{"formula": "gamma-titanium aluminide", "xc": "WC", "average DOS within approximately ±0.2 eV of the Fermi level [states/eV per atom]": 0.893, "average Fermi velocity [10⁵ m/s]": 3.742, "Drude plasma energy ħω_p averaged over directions [eV]": 4.925, "ab-plane unscreened plasma frequency [eV]": 5.101, "Drude plasma energy ħω_p along the c axis [eV]": 4.553, "direction-averaged ρλ [10⁻¹⁶ Ω m²]": 8.654}
{"formula": "AgCu2Ge", "sg": "Fm-3m", "xc": "LDA (VWN)", "average DOS within approximately ±0.2 eV of the Fermi level [states/eV per atom]": 0.235, "average Fermi velocity [10⁵ m/s]": 9.729}
{"formula": "ruthenium aluminide (RuAl)", "sg": "#221", "case": "lattice fixed to that of RuSi", "xc": "vdW-DF-cx", "average DOS within approximately ±0.2 eV of the Fermi level [states/eV per atom]": 0.712, "average Fermi velocity [10⁵ m/s]": 6.082, "Drude plasma energy ħω_p averaged over directions [eV]": 8.246, "direction-averaged ρλ [10⁻¹⁶ Ω m²]": 5.362}
{"formula": "WTaSi4", "sg": "#123", "xc": "LDA", "average DOS within approximately ±0.2 eV of the Fermi level [states/eV per atom]": 0.212}
{"formula": "B2 AgMg", "case": "at a pressure of 15 GPa", "xc": "GGA-PBEsol", "average DOS within approximately ±0.2 eV of the Fermi level [states/eV per atom]": 0.258, "average Fermi velocity [10⁵ m/s]": 13.18, "Drude plasma energy ħω_p averaged over directions [eV]": 8.938, "direction-averaged ρλ [10⁻¹⁶ Ω m²]": 8.490}
{"formula": "CrAs", "sg": "Pnma", "xc": "LDA", "average DOS within approximately ±0.2 eV of the Fermi level [states/eV per atom]": 1.038, "spin polarization near the Fermi level [%]": 18.83, "maximum local spin moment [μB]": 1.887, "experiment": "ordered moment = 1.7 μB (orthorhombic MnP-type, powder, for Cr, neutron diffraction)"}
{"formula": "NiPtGeSi", "sg": "#6", "case": "at a pressure of 7.5 GPa", "xc": "LDA", "average DOS within approximately ±0.2 eV of the Fermi level [states/eV per atom]": 0.253}
{"formula": "osmium monosilicide (OsSi)", "sg": "#221", "xc": "GGA-PBE", "remark": "doubtful", "average DOS within approximately ±0.2 eV of the Fermi level [states/eV per atom]": 0.147}
{"formula": "rock-salt hafnium monoboride", "sg": "#225", "xc": "r²SCAN", "average DOS within approximately ±0.2 eV of the Fermi level [states/eV per atom]": 0.518, "average Fermi velocity [10⁵ m/s]": 7.271}
{"formula": "PdLi2H2", "sg": "#139", "xc": "AM05", "average DOS within approximately ±0.2 eV of the Fermi level [states/eV per atom]": 0.093}
{"formula": "BaIr2P2", "sg": "I4/mmm", "xc": "LDA", "average DOS within approximately ±0.2 eV of the Fermi level [states/eV per atom]": 0.519}
{"formula": "silicon ditelluride (SiTe2)", "case": "2D form, bilayer, parallel stacking, Te over Si", "xc": "PBE+D3(BJ)", "average DOS within approximately ±0.2 eV of the Fermi level [states/eV per atom]": 0.476, "interlayer binding energy Eb of the two sheets [J/m^2]": 0.382}